First-principles data

Ba3SrFe2O9 (P-3m1) / HSE06 / theoretical minimum direct band gap: 1.65 eV
Fr2GaF5 (P4/mmm) / r2SCAN / theoretical minimum direct band gap: 6.28 eV / theoretical SOC-corrected band gap: 5.97 eV / theoretical smallest direct gap including spin–orbit coupling (SOC): 5.97 eV
Sc2GaF9 (P-3m1) / GW (G₀W₀@r²SCAN) / theoretical minimum direct band gap: 11.81 eV / spectral weight of the quasiparticle peak at the VBM: 0.79 / quasiparticle renormalization factor Z at the CBM: 0.88 / theoretical SOC-corrected band gap: 11.67 eV / theoretical smallest direct gap including spin–orbit coupling (SOC): 11.80 eV
C13H13ClN2OS (P-1) / HSE06 / theoretical minimum direct band gap: 3.56 eV / theoretical SOC-corrected band gap: 3.49 eV
CdAs2 (Pna2_1) / HSE06 / theoretical minimum direct band gap: 1.65 eV / theoretical SOC-corrected band gap: 1.65 eV [observed: CdAs2 (I4122): band gap 1.0 eV (approximate value, crystalline)]
K3CrW2O9 (P-3m1) / HSE06 / theoretical minimum direct band gap: 3.39 eV / theoretical SOC-corrected band gap: 3.09 eV
RbPO3 (Cmcm) / r2SCAN / theoretical minimum direct band gap: 5.27 eV
RaAc2ZnS5 (I4/mcm) / r²SCAN+rVV10 / theoretical minimum direct band gap: 2.38 eV / theoretical SOC-corrected band gap: 2.20 eV
HgZnS2 (Pmc2_1) / HSE06 / theoretical minimum direct band gap: 1.60 eV / theoretical SOC-corrected band gap: 1.60 eV / theoretical smallest direct gap including spin–orbit coupling (SOC): 1.60 eV
C6H10S (C2/c) / HSE06 / theoretical minimum direct band gap: 4.80 eV / theoretical SOC-corrected band gap: 4.72 eV
C14H14Cu2I2N4 (C2/c) / HSE06 / theoretical minimum direct band gap: 2.11 eV / theoretical SOC-corrected band gap: 2.03 eV / theoretical smallest direct gap including spin–orbit coupling (SOC): 2.05 eV
NaLiBaGaAlO2N2 (P2/m) / HSE06 / theoretical minimum direct band gap: 3.65 eV
TlAgO2 (R-3m) / HSE06 / theoretical minimum direct band gap: 0.74 eV / theoretical SOC-corrected band gap: 0.26 eV / theoretical smallest direct gap including spin–orbit coupling (SOC): 0.73 eV
KPSe2S (Immm) / HSE06 / theoretical minimum direct band gap: 1.93 eV / theoretical SOC-corrected band gap: 1.90 eV
rock-salt KCl (Fm-3m) / PBE0 / theoretical minimum direct band gap: 7.16 eV [observed: band gap 8.5 eV (rock-salt, approximate)]
Ca5Nb4O15 (P-3m1) / GW (G₀W₀@r²SCAN) / theoretical minimum direct band gap: 4.56 eV / spectral weight of the quasiparticle peak at the VBM: 0.75 / quasiparticle renormalization factor Z at the CBM: 0.79 / theoretical SOC-corrected band gap: 4.45 eV / theoretical smallest direct gap including spin–orbit coupling (SOC): 4.51 eV
Ca6N3Br2F (P-3m1) / HSE06 / theoretical minimum direct band gap: 3.30 eV / theoretical SOC-corrected band gap: 3.30 eV
Ca3(PO4)2 (R-3m) / HSE06 / theoretical minimum direct band gap: 7.48 eV / theoretical SOC-corrected band gap: 7.47 eV
Cs3La2NpTe6 (C2/m) / HSE06 / theoretical minimum direct band gap: 2.21 eV
Cs2AuCl (Cmcm) / HSE06 / theoretical minimum direct band gap: 0.88 eV / theoretical SOC-corrected band gap: 0.89 eV / theoretical smallest direct gap including spin–orbit coupling (SOC): 0.89 eV
Au4I3Cl (Cmm2) / HSE06 / theoretical minimum direct band gap: 2.32 eV / theoretical SOC-corrected band gap: 1.93 eV / theoretical smallest direct gap including spin–orbit coupling (SOC): 2.19 eV
C20H18CoN6O10 (P-1) / HSE06 / theoretical minimum direct band gap: 3.50 eV
wurtzite GaP / HSE06 / theoretical minimum direct band gap: 2.17 eV [observed: GaP (P63mc): band gap 2.19 eV (nanostructure, film, 10 K, photoluminescence excitation)]
MoS2Br12 (C2/m) / HSE06 / theoretical minimum direct band gap: 1.34 eV
Rb2HgAuI6 (C2/m) / HSE06 / theoretical minimum direct band gap: 0.79 eV / theoretical SOC-corrected band gap: 0.64 eV
LaNb7O19 (P321) / HSE06 / theoretical minimum direct band gap: 3.79 eV / theoretical SOC-corrected band gap: 3.56 eV
Ba3ThSe7 (Imm2) / HSE06, corrected for spin-orbit coupling / theoretical minimum direct band gap: 1.85 eV
Li2AmF6 (P-31m) / HSE06 / theoretical minimum direct band gap: 3.41 eV
LiPbVO5 (C2/c) / HSE06 / theoretical minimum direct band gap: 3.03 eV / theoretical SOC-corrected band gap: 2.90 eV / theoretical smallest direct gap including spin–orbit coupling (SOC): 3.03 eV
DyTaO4 (C2/c) / HSE06 (remark: 4f levels left out) / theoretical minimum direct band gap: 5.91 eV / theoretical SOC-corrected band gap: 5.70 eV / theoretical smallest direct gap including spin–orbit coupling (SOC): 5.87 eV
K2Cu2PaS4 (C2/m) / HSE06 / theoretical minimum direct band gap: 1.60 eV
ZnMn2SnO6 (R3) / HSE06 / theoretical minimum direct band gap: 1.65 eV / theoretical SOC-corrected band gap: 1.52 eV